C15 YIr2 | BEEF-vdW | cell volume per atom 18.3 Å^3/atom [measured: volume = 17.75 Å³/atom (diffraction)]
MnFe3Pd3Ni (space group Pmm2), +0.8% biaxial strain in the (001) plane | DFT (r2SCAN) | cell volume per atom 13.6 Å^3/atom
Mg8FeGa8Al7O32 (space group C2) | DFT (r2SCAN) | cell volume per atom 9.7 Å^3/atom
InGaCdO4 (space group R3m) | r²SCAN+D3(BJ) | cell volume per atom 12.6 Å^3/atom